Simulation summary

monoclinic NaB3O5 [P21]
functional: r²SCAN+rVV10
calculated direct gap Eg^dir: 6.04 eV

CaBiS2I [C2/m]
functional: vdW-DF-cx
volume: 28.2 Å³/atom

orthorhombic HfNb2CN2 [Immm], (001) slab, 4.7 Å thick film
functional: DFT-PBEsol
DOS within ~0.2 eV of EF: 0.504 states/eV per atom

tetragonal ZrGeTe [I4/mmm]
functional: DFT-r2SCAN
volume: 21.9 Å³/atom
observed: ZrGeTe (P4/nmm): volume 21.42 Å³/atom (diffraction)